Compound	Symmetry	Case	lab value	Theory	Remark	Result
V2OF8	P2/c	-	-	r2SCAN+rVV10	-	hole mass (along b) 12 m_e; hole mass (at 8° from a) 21 m_e; hole mass (at 8° from the normal to the ab plane) 49 m_e
InSnBr3	R-3, rhombohedral	-	-	r2SCAN+rVV10 shifted to the HSE06 gap	-	onset of direct absorption at 1 per μm 3.13 eV; calculated onset above band gap 0.19 eV; onset of direct absorption at 10 per μm 3.24 eV; direct absorption at 589 nm 0.00 per μm; efficiency of an ideal solar cell 0.5 μm thick by direct absorption 3.0 %
Hf2GaSb3	P-4m2, tetragonal	-	-	r2SCAN meta-GGA	-	superconducting gap 0.063 meV; London penetration depth 57 nm; coherence length 1500 nm; Sommerfeld coefficient with phonon enhancement 6.6 mJ/(K² mol of formula units); states of both spins at Fermi level 0.33 per eV per atom; plasma energy 4.1 eV
holmium orthovanadate	I4_1/amd, tetragonal	-	-	r2SCAN meta-GGA	-	field gradient Vzz (V) -4.12 ×10²¹ V/m²; field gradient's asymmetry (V) 0.00; quadrupole coupling size (V) 5.17 MHz; highest NQR line (V) 1.11 MHz; field gradient Vzz (O) 1.93 ×10²¹ V/m²; field gradient's asymmetry (O) 0.74
Gd2Mn3Cu9P7	P-6, hexagonal	-	-	r2SCAN meta-GGA	-	field gradient Vzz (Mn) -1.22 ×10²¹ V/m²; field gradient's asymmetry (Mn) 0.64; quadrupole coupling size (Mn) 9.73 MHz; highest NQR line (Mn) 2.73 MHz
rutile germanium dioxide	P4_2/mnm, tetragonal	N substituting for O	-	HSE06 hybrid DFT	-	net spin moment (charge 0) 1 μB; net spin moment (charge -1) 0 μB
Ca3Zn3Al	C2/m, monoclinic	-	-	r2SCAN meta-GGA	-	colour CIELAB (L*) 84; colour CIELAB (a*) 1; colour CIELAB (b*) 5; colour CIELAB (C*) 5
C2H8Cl2MnN4O2	Iba2, orthorhombic	-	-	r2SCAN+rVV10	-	vibrational free energy (50 K) 192 meV/atom; vibrational free energy (100 K) 190 meV/atom; vibrational free energy (200 K) 182 meV/atom; vibrational free energy (298 K) 169 meV/atom; vibrational free energy (600 K) 104 meV/atom; vibrational free energy (1000 K) -22 meV/atom
Sr3CoN3	P63/m	-	-	r2SCAN meta-GGA	-	energy above hull 0.0 meV/atom; cohesive energy 4.20 eV/atom; density 4.56 g/cm³
Ir4Bi3SbP4	P1	-	-	HSE06 hybrid DFT	-	calculated band gap 0.69 eV
LuTa7O19	P-6c2, hexagonal	temp. 300 K	-	r2SCAN meta-GGA	-	cubic forces at classical thermal displacements percent of harmonic 12; four phonon percent of heat carrying phonons scattering 17; tunnelling percent of conductivity 45
BiIrO4	P21/c	-	-	r2SCAN meta-GGA	-	calculated band gap 0.00 eV
Cu2ZnSi2	C2/m	+1% biaxial strain in the (001) plane	-	r2SCAN-L	-	calculated band gap 0.00 eV
KGaAs2O7	P-1, triclinic	-	volume = 13.77 Å³/atom (293 K, diffraction)	r2SCAN meta-GGA	-	volume 13.9 Å³/atom
Nb2Ru5GaB2	P4/mbm, tetragonal	-	-	r2SCAN meta-GGA	metallic, and in good metals electrons carry most of the heat	bulk over shear modulus 1.90; longitudinal sound speed 6.82 km/s; transverse sound speed 3.79 km/s; mean sound speed 4.22 km/s; Debye temperature 538 K; minimum lattice thermal conductivity 1.5 W/(m K)
Hg2Mg2S3Te	P4mm	-	-	r2SCAN meta-GGA	-	density of states within about 0.2 eV of the Fermi level 0.162 states/eV per atom
RbLiZrTe3	P2_1/m, monoclinic	-	-	r2SCAN+rVV10	-	calculated least direct gap 0.64 eV; calculated band gap with spin-orbit coupling 0.39 eV
tetragonal TiSb2(101)/tetragonal AgAuF4(110) interface	-	-	-	r2SCAN+rVV10 with HSE06 band edges	this method failed a lab check: a barrier's change between two metals on one substrate	electron barrier 0.79 eV; hole barrier 1.51 eV
Zr2Fe3Sn	P6_3/mmc, hexagonal	-	-	r2SCAN meta-GGA	-	field gradient Vzz (Sn) -2.19 ×10²¹ V/m²; field gradient's asymmetry (Sn) 0.00
Zr2TiAu	P4_2/mmc, tetragonal	-	-	r2SCAN meta-GGA	-	net moment 0.00 μB/atom
Nb2VTe4	C2/m, monoclinic	-	-	r2SCAN meta-GGA	-	shear modulus 41.7 GPa; Young's modulus 103 GPa; Poisson ratio 0.24; density 7.26 g/cm³; hydrostatic bulk modulus 65.2 GPa; universal anisotropy index 0.35
glassy Co66B34 (at.%)	-	-	-	r2SCAN meta-GGA	a learned potential made the glass; this method failed its lab check	vibrational thermal conductivity at 300 K 0.89 W/(m K)
ScTaFeGe2	C2/m, monoclinic	at the lattice parameters of ScZrFeGe2	-	AM05	-	calculated band gap 0.00 eV
MgTe2O5	Pbcn, orthorhombic	interstitial Te, growth conditions most conducive to defect formation	-	r2SCAN with HSE06 band edges	further charges may be stable	formation energy with Fermi level at valence band top (charge +2) 1.68 eV; formation energy with Fermi level at valence band top (charge +1) 3.43 eV; formation energy with Fermi level at valence band top (charge 0) 4.04 eV; formation energy with Fermi level at valence band top (charge -1) 6.13 eV